| Crystal | Space group | System | Functional | Remark | Result | measured |
|---|---|---|---|---|---|---|
| Co2H | Pnnm | - | DFT-r2SCAN | - | net magnetic moment 1.11 μB/atom | - |
| tetragonal ZnSr2O2I2 | I4/mmm, no. 139 | - | DFT-HSE06 | - | computed band gap 3.08 eV | - |
| γ-Ni31Si12 | - | - | DFT-r2SCAN | - | volume 10.7 Å³/atom | volume = 11.01 Å³/atom (diffraction) |
| monoclinic PdLi2I6 | C2/m, no. 12 | - | r²SCAN+rVV10 | without LO-TO splitting | highest zone-center phonon frequency 312 cm-1 | - |
| rock-salt LaSe | Fm-3m | - | DFT (LDA) | - | density of states within about 0.2 eV of the Fermi level 0.501 states/eV per atom; mean Fermi velocity 8.415 10⁵ m/s; shear modulus (Hill average) 32.55 GPa; Young's modulus (Hill average) 86.43 GPa; elastic constant C11 208.4 GPa; elastic constant C12 21.21 GPa | - |
| trigonal In2CuLiO4 | P-3m1, no. 164 | - | DFT-r2SCAN | - | formation energy -1.62 eV/atom | - |
| trigonal Ca3Sb2 | P-3m1, no. 164 | - | DFT-r2SCAN | - | net magnetic moment 0.00 μB/atom | - |
| monoclinic PtSnS2Se2 | Pm, no. 6 | sheet, 2-layer-thick film | PBE+D3(BJ) | - | computed band gap 0.81 eV | - |
| rhombohedral Ni3Mn | R-3m, no. 166 | - | DFT-r2SCAN | - | largest atomic moment 3.53 μB; magnetisation 1.44 T; size of the spin polarisation at Fermi level 59 %; lead of parallel spins over the best other order 52.8 meV per magnetic atom | Ni3Mn (Pm-3m): saturation magnetisation = 1.09 T (0 K, atomically ordered, absolute saturation); Ni3Mn (phase not stated): ordered moment = 3.2 μB (for Mn, ordered alloy, approximate, neutron diffraction and magnetization) |
| tetragonal InZr | P4/nmm, no. 129 | - | DFT (LDA) | - | volume 21.8 Å³/atom | - |
| Cu3Au-type Ir3Nb | - | - | DFT-r2SCAN | - | formation energy -0.68 eV/atom | - |
| tetragonal In2ZnTe4 | I-4, no. 82 | - | r²SCAN+rVV10 with independent particles and HSE06's gap | - | electronic permittivity by independent particles 8.62; spread of the onset of absorption between polarisations 0.08 eV; limiting solar efficiency of a film 100 nm thick 17.1 %; absorption coefficient at 589 nm 3.48 per μm | - |
| orthorhombic SrSiN2 | P212121, no. 19 | - | DFT-r2SCAN | - | density 4.46 g/cm³; cohesive energy 5.37 eV/atom | - |
| carobbiite (KF) | - | - | DFT-PBE | - | computed smallest direct gap 5.982 eV | band gap = 10.7 eV (rocksalt) |
| Pb2ZrTiO6 | R3 | - | r²SCAN+rVV10 | - | net magnetic moment 0.00 μB/atom | - |
| Cu3TaTe4 | P-43m | - | DFT-HSE06 | - | computed least direct gap 2.29 eV | - |
| monoclinic Li7CuO11 | Cm, no. 8 | - | DFT-PBE | - | volume 9.2 Å³/atom | - |
| cubic ZrN | - | - | MACE-MPA-0 (machine-learned potential) | - | formation energy -1.74 eV/atom | formation enthalpy = -366 kJ/mol (cubic) |
| trigonal PtPdSb2 | P-3m1, no. 164 | - | DFT-r2SCAN | - | net magnetic moment 0.00 μB/atom | - |
| tetragonal W2Ti | I4/mmm, no. 139 | - | PBEsol with the coupling to phonons | - | Sommerfeld coefficient γ 10.77 mJ/(mol K²) | - |
| tetragonal SnMgBaS4 | I-4, no. 82 | - | vdW-DF-cx | - | density 3.58 g/cm³ | - |
| cubic ordered AlAs0.25P0.75 | P-43m, no. 215 | - | DFT-PBEsol | - | mean electron effective mass 0.29 m_e | - |
| cubic GaNbOs2 | Fm-3m, no. 225 | - | DFT-r2SCAN | - | net magnetic moment 0.00 μB/atom | - |
| fcc Ir | Fm-3m, no. 225 | - | DFT-PBE | - | volume 14.5 Å³/atom | volume = 14.15 Å³/atom (diffraction) |